{"formula": "delafossite CuFeO2", "sg": "R-3m", "xc": "r²SCAN+U", "saturation magnetization [T]": 0.00, "lowest energy among non-FM spin configurations, referenced to FM [meV per magnetic atom]": -10, "observed": "saturation moment per atom = 1.25 μB (delafossite, rhombohedral, powder, in a saturating field, 8 K, pulsed-field magnetization)"}
{"formula": "kosmochlor (NaCrSi2O6)", "xc": "r²SCAN+U", "remark": "the magnetic order is undecided", "saturation magnetization [T]": 0.33, "lowest energy among non-FM spin configurations, referenced to FM [meV per magnetic atom]": 0.0}
{"formula": "Cr12BP3", "sg": "P1", "xc": "DFT (r2SCAN)", "saturation magnetization [T]": 0.007, "electron spin polarisation at εF [%]": -28}
{"formula": "SrEuH2Br2", "sg": "P4mm", "xc": "DFT (r2SCAN)", "saturation magnetization [T]": 0.64}
{"formula": "Ce3O3S2", "sg": "Pnma", "xc": "DFT (r2SCAN)", "saturation magnetization [T]": 0.16, "electron spin polarisation at εF [%]": 100}
{"formula": "TlCeF6", "sg": "Fm-3m", "xc": "DFT (r2SCAN)", "saturation magnetization [T]": 0.064}
{"formula": "BaPdNpTe3", "sg": "P2_1/m", "xc": "r²SCAN+rVV10", "saturation magnetization [T]": 0.22, "electron spin polarisation at εF [%]": 31}
{"formula": "Ni4IrPt5", "sg": "P4/mmm", "xc": "DFT (r2SCAN)", "saturation magnetization [T]": 0.43, "electron spin polarisation at εF [%]": -36}
{"formula": "Nb12MnAl3", "sg": "Pmmm", "xc": "DFT (r2SCAN)", "saturation magnetization [T]": 0.014, "electron spin polarisation at εF [%]": 21}
{"formula": "CaEuAsCl", "sg": "R3m", "xc": "r²SCAN+rVV10", "saturation magnetization [T]": 0.75, "electron spin polarisation at εF [%]": 99}
{"formula": "V4Mn2Al3C3", "sg": "C2/c", "xc": "DFT (r2SCAN)", "saturation magnetization [T]": 0.42, "electron spin polarisation at εF [%]": -29}
{"formula": "Gd2Fe17C3", "sg": "R-3m", "xc": "DFT (r2SCAN)", "saturation magnetization [T]": 1.17, "electron spin polarisation at εF [%]": 28}